First-principles data

1. L10 PdCu: PBE theoretical bandgap energy 0.00 eV; vs experiment: PdCu (Pm-3m): band gap 0 eV (metallic, no gap)
2. ZnHgMgO₃ (Cm), at a pressure of 8 GPa: PBEsol (remark: doubtful: the gap is so narrow that the bands may be crossed or inverted) theoretical bandgap energy 0.12 eV